Simulation summary

[r²SCAN+rVV10] InGa2Al2Sb5 (space group R3m, rhombohedral): net magnetization = 0.00 μB per atom
[DFT (LDA)] CdInAlO4 (space group R3m): computed smallest direct gap = 1.108 eV
[DFT (r2SCAN)] BiSeBr (space group Pnma, orthorhombic): net magnetization = 0.00 μB per atom
[hybrid DFT (HSE06)] Sr2Mg7As6 (space group P2/m): computed band-gap energy = 1.88 eV
[our DFT code (r²SCAN)] SnS:Na ([Na] = 10^19.3 cm⁻³, growth temperature 700 °C, anion share 1): log₁₀(p/cm⁻³) = 20.42, log10 of the compensating charge density in e/cm³ = 15.21, log₁₀ of the solute saturation concentration in cm⁻³ = 20.73, μ − μ_sat = -0.410 eV
[DFT (PBEsol)] KLaS2 (space group R-3m, rhombohedral): min. optical phonon freq. at Γ (imag. as negative) = 95.10 cm^-1, lattice thermal conductivity at 300 K, averaged over x, y and z = 3.637 W/mK, basal-plane (⊥ c) lattice thermal conductivity at T = 300 K = 4.516 W/mK, κ_ph ∥ c at 300 K = 1.877 W/mK, average κ_L at 300 K (isotopically pure) = 3.655 W/mK
[r²SCAN+U] Li2FeAlO4 (space group P2/m, monoclinic): volume = 8.6 Å^3/atom
[DFT (r2SCAN)] Ca2FeN2 (space group C2/m): saturation magnetisation μ_0M_s = 0.00 T, FM stabilisation energy against the most favourable competing order = -344 meV per magnetic atom
[DFT (PBEsol)] LuAlP2 (space group P3m1, trigonal): hole conductivity effective mass (directional harmonic mean) = 1.476 m_0, arithmetic mean of the Voigt and Reuss shear moduli = 11.18 GPa, Hill-averaged Young's modulus = 31.81 GPa, elastic constant C11 = 93.87 GPa, elastic constant C12 = 49.96 GPa
[an independent-particle absorption spectrum (r²SCAN, shifted to HSE06's gap)] MgTe2O5 (space group Pbcn): birefringence at 589 nm = 0.092, n at 589 nm = 2.12, computed absorption onset relative to the band gap = 0.49 eV
[DFT (PBE)] C49 TiSi2: mass density = 4.01 g cm⁻³, formation energy with respect to competing phases = -50 meV per atom, atomization energy per atom = 5.36 eV atom⁻¹, DOS at the Fermi level = 0.26 per eV per atom [measured: density = 3.85 g/cm³ (C49, X-ray)]
[DFT (r2SCAN)] Mg2Ga2O5 (space group C2/m, monoclinic): enthalpy of formation = -2.48 eV atom⁻¹
[DFT (PBEsol)] NiPd (space group I41/amd, tetragonal): near-Fermi-level density of states (DOS, window half-width ≈ 0.2 eV) = 1.565 states/eV per atom, mean Fermi velocity ⟨v_F⟩ = 2.550 10⁵ m/s, spin polarization ratio near the Fermi energy = -78.68 %, largest on-site spin moment = 0.805 μB
[DFT (r2SCAN)] L21 ScCu2Ga: r2SCAN square-wire resistivity ρ (w = 8 nm, T = 300 K) = 28.5 μΩ·cm
[DFT (r2SCAN)] antifluorite Li2Se (space group Fm-3m, cubic), under uniaxial strain of +1.6% in the [001] direction, other dimensions fixed: computed band-gap energy = 3.45 eV
[VASP (PBE+U)] Al16Ga20N36 doped with carbon: defect level above the VBM = 1.198 eV, E_b (hole capture) = 0.400 eV, temperature of the DLTS peak = 574 K
[hybrid DFT (HSE06)] AgSiP (space group R3m): volume = 20.9 Å^3/atom
[DFT (r2SCAN)] NaSrP (space group P4/nmm): ε_static (polaron model input) = 16.0
[DFT (r2SCAN)] BaMn2Ge2 (space group I4/mmm, tetragonal): max. atomic moment = 3.92 μB, saturation magnetisation μ_0M_s = 0.00 T, magnitude of the spin polarisation of the Fermi-level density of states = 0.0 %, FM stabilisation energy against the most favourable competing order = -92 meV per magnetic atom [measured: ordered moment = 3.6 μB (for Mn, 2 K, neutron diffraction)]
[PET-OMat-S (machine-learned potential)] A-type La2O3, -2.4% (0001) biaxial strain: E(ε) − E(0) = 13.48 meV per atom, average in-plane stress (tensile positive) = -5.572 GPa
[DFT (r2SCAN)] trirutile CoTa2O6, (001) facet, 4.5 Å thick film: average distance from each atom to its closest neighbor = 1.868 Å, z_max − z_min of the slab's atomic positions = 4.256 Å, shortest nearest-neighbor distance = 1.806 Å
[hybrid DFT (HSE06)] Li6MoN4 (space group P42/nmc, tetragonal): enthalpy of formation = -0.76 eV atom⁻¹
[DFT (r2SCAN)] hexagonal La2O2S (space group P-3m1, trigonal), +4.5% (0001) biaxial strain, out-of-plane dimension fixed: effective mass of electrons = 1.02 m_0
[r²SCAN+U] Cr3Ir4O14 (space group P42/mnm, tetragonal): mass density = 8.84 g cm⁻³, DOS at the Fermi level = 0.34 per eV per atom
[DFT (PBEsol)] HfMoSi (space group P3m1, trigonal): Debye temperature Θ_D from the average sound velocity = 278.5 K
[hybrid DFT (HSE06)] NaOH (space group Cmc21, orthorhombic): computed smallest valence-to-conduction band separation at the same k-point = 5.64 eV
[DFT (PBE)] AuAgIn (space group F-43m): volume = 23.1 Å^3/atom
[r²SCAN+rVV10] Na3TlBr4 (space group R-3m, rhombohedral): net magnetization = 0.00 μB per atom
[r²SCAN+rVV10] NaHg2AlBr6 (space group P1, triclinic): enthalpy of formation = -1.04 eV atom⁻¹
[PET-OMAD-S (machine-learned potential)] SnCdSe2 (space group R-3m, rhombohedral): enthalpy of formation = -0.46 eV atom⁻¹
[DFT (r2SCAN)] PbZrW2S6 (space group P63/m, hexagonal), (0001) facet: E_vac − E_VBM = 3.30 eV
[DFT (r2SCAN)] Na3Al(PO4)2 (space group C2/c): enthalpy of formation = -2.62 eV atom⁻¹